First-principles data

| crystal | space group | theory | result | experiment |
|---|---|---|---|---|
| RhLa3Se2 | I4/mmm, no. 139 | r2SCAN+rVV10 | shear modulus G 31.9 GPa; Young modulus 82.9 GPa; Poisson ratio 0.30; density ρ 6.75 g/cm^3; inverse volume compressibility 67.7 GPa; A_U 1.2 | - |
| ZrTeSe | P21/m, no. 11 | r2SCAN+rVV10 | shear modulus G 20 GPa; Young modulus 48 GPa | - |
| Nb2Hf | I4/mmm, no. 139 | DFT (r2SCAN) | shear modulus G 27.1 GPa; Young modulus 76.4 GPa; Poisson ratio 0.41; density ρ 10.4 g/cm^3; inverse volume compressibility 140 GPa; A_U 5.4 | - |
| Zn5AuZr6 | Immm, no. 71 | DFT (r2SCAN) | shear modulus G 38.3 GPa; Young modulus 104 GPa; Poisson ratio 0.35; density ρ 7.93 g/cm^3; inverse volume compressibility 118 GPa; A_U 1.9 | - |
| Fe6Ta7 | R-3m, no. 166 | DFT (r2SCAN) | shear modulus G 97 GPa; Young modulus 251 GPa | Young's modulus 257 GPa (nanoindentation) |
| gallium(III) telluride | P61, no. 169 | r2SCAN+rVV10 | shear modulus G 19 GPa; Young modulus 48 GPa | - |
| Hg3MgS4 | P-43m, no. 215 | r2SCAN+rVV10 | shear modulus G 14 GPa; Young modulus 40 GPa | - |
| Zn2Pt5Ti | P4/mmm, no. 123 | DFT (r2SCAN) | shear modulus G 89 GPa; Young modulus 235 GPa | - |
| Al2PtPd8 | C2/m, no. 12 | DFT (r2SCAN) | shear modulus G 52.6 GPa; Young modulus 144 GPa; Poisson ratio 0.37; density ρ 11.3 g/cm^3; inverse volume compressibility 183 GPa; A_U 1.8 | - |
| Ti3Cu2O7 | P-1, no. 2 | DFT (r2SCAN) | shear modulus G 47 GPa; Young modulus 126 GPa | - |
| TiFeCo2Ir2Ga2 | P-4m2 | DFT (r2SCAN) | shear modulus G 89.2 GPa; Young modulus 235 GPa; Poisson ratio 0.32; density ρ 11.8 g/cm^3; inverse volume compressibility 213 GPa; A_U 1.0 | - |
| Zn2Au4Ba3 | C2/m, no. 12 | DFT (r2SCAN) | shear modulus G 13.9 GPa; Young modulus 37.9 GPa; Poisson ratio 0.36; density ρ 8.75 g/cm^3; inverse volume compressibility 42.9 GPa; A_U 0.30 | - |
| Pt3RhB2 | Pm, no. 6 | DFT (r2SCAN) | shear modulus G 46.5 GPa; Young modulus 131 GPa; Poisson ratio 0.41; density ρ 15.4 g/cm^3; inverse volume compressibility 247 GPa; A_U 2.3 | - |
| NbO5As | Pna21, no. 33 | DFT (r2SCAN) | shear modulus G 40.3 GPa; Young modulus 97.5 GPa; Poisson ratio 0.21; density ρ 3.83 g/cm^3; inverse volume compressibility 53.4 GPa; A_U 1.1 | - |
| AgBrF5 | P-1, no. 2 | r2SCAN+D4 | shear modulus G 10 GPa; Young modulus 25 GPa | - |
| TaU3Cs2O12 | C2/m, no. 12 | r2SCAN+U | shear modulus G 49.9 GPa; Young modulus 125 GPa; Poisson ratio 0.25; density ρ 6.74 g/cm^3; inverse volume compressibility 83.6 GPa; A_U 0.19 | - |